- Cu2V2O7 (P-1, give or take 8, at room temperature, by x-ray diffraction under pressure, on a single crystal): bulk modulus (experimental) 67 GPa